DFT results

We ran mBEEF on AuCoMn2Sb2 (space group P-4m2) and found that its atomic volume is 18.6 Å³ per atom.
We ran DFT-r2SCAN on CuLi2O3 (space group C2/m) and found that its atomic volume is 8.3 Å³ per atom.
We ran DFT-r2SCAN on Li4IrAgSn2 (space group P-4m2) and found that its atomic volume is 16.3 Å³ per atom.
When RuNi2CaO6 (space group R3) is calculated with r²SCAN+U, the atomic volume is 10.9 Å³ per atom.
We ran DFT-r2SCAN on LiBaAgHfS4 (space group P-42c) and found that its atomic volume is 24.5 Å³ per atom.
When Ni2SrAs2 (space group P-3m1) is calculated with r²SCAN+SOC, the atomic volume is 19.2 Å³ per atom.
We ran SevenNet-l3i5 (machine-learned potential) on SrLa2ZrO6 (space group R-3) and found that its atomic volume is 16.5 Å³ per atom.
We ran DFT-r2SCAN on Sc6Ge2Se3S (space group C2/m) and found that its atomic volume is 20.2 Å³ per atom.
We ran DFT-r2SCAN on In6Ni4La (space group I-42m) and found that its atomic volume is 19.6 Å³ per atom.
We ran DFT-r2SCAN on TaTi3HfN5 (space group Imm2) and found that its atomic volume is 10.2 Å³ per atom.
When GaRh2LaSi (space group P4/nmm) is calculated with DFT-r2SCAN, the atomic volume is 18.1 Å³ per atom.
When LuCdAsSe (space group P63mc) is calculated with r²SCAN+rVV10, the atomic volume is 25.4 Å³ per atom.
We ran SevenNet-l3i5+D3(BJ) (machine-learned potential) on ScBa2O3F (space group P4/nmm) and found that its atomic volume is 17.0 Å³ per atom.
We ran DFT-r2SCAN on MgHfAl (space group P3) and found that its atomic volume is 19.7 Å³ per atom.
When Y3SnC (space group Pm-3m) is calculated with DFT-r2SCAN, the atomic volume is 23.3 Å³ per atom.
We ran DFT-r2SCAN on Sc6CoAl3 (space group P21/m) and found that its atomic volume is 19.7 Å³ per atom.
When AlZnPd4Zr2 (space group P-3m1) is calculated with DFT-r2SCAN, the atomic volume is 17.0 Å³ per atom.
When Cs2UO2(NO3)4 (space group P21/c) is calculated with r²SCAN+rVV10, the atomic volume is 15.0 Å³ per atom.
We ran DFT-PBEsol on LiSnNO (space group Pmmn) and found that its atomic volume is 10.7 Å³ per atom.
We ran DFT-r2SCAN on Pt8La2Sb (space group Amm2) and found that its atomic volume is 19.9 Å³ per atom.
We ran DFT-PBEsol on Ni3PdCo3Fe7 (space group P4mm) and found that its atomic volume is 11.2 Å³ per atom.
When CdBi2I2 (space group R-3m) is calculated with r²SCAN+D4, the atomic volume is 38.2 Å³ per atom.
We ran PET-OMat-S (machine-learned potential) on NaInS2 (space group P3m1) and found that its atomic volume is 23.8 Å³ per atom. Experimentally, NaInS2 (R-3m) has a volume of 20.76 Å³/atom (diffraction).
When Sr3In2Ge (space group Pnma) is calculated with DFT-r2SCAN, the atomic volume is 36.6 Å³ per atom.
When GaAgTa (space group P4/nmm) is calculated with DFT-PBEsol, the atomic volume is 16.7 Å³ per atom.
We ran r²SCAN+rVV10 on C32H34 (space group P-1) and found that its atomic volume is 8.2 Å³ per atom. Experiment gives it a volume of 8.86 Å³/atom (293 K, diffraction).
We ran r²SCAN+U on CrAl19O30 (space group P1) and found that its atomic volume is 8.6 Å³ per atom.
We ran DFT-r2SCAN on RuFeV2Ta4 (space group P4/mmm) (superlattice with 1/1 periodicity) and found that its atomic volume is 15.3 Å³ per atom.
We ran MS2 on Ir2Nd (space group Fd-3m) and found that its atomic volume is 18.1 Å³ per atom. In experiments on Ir2Nd (Fd-3m), the volume is 18.33 Å³/atom (diffraction).
When Na2AmS3 (space group C2/m) is calculated with DFT-r2SCAN, the atomic volume is 22.9 Å³ per atom.
When V2Si (space group I4/mcm) is calculated with SevenNet-l3i5 (machine-learned potential), the atomic volume is 13.2 Å³ per atom.
When AuScS2 (space group R-3m) is calculated with DFT-HSE06, the atomic volume is 23.0 Å³ per atom.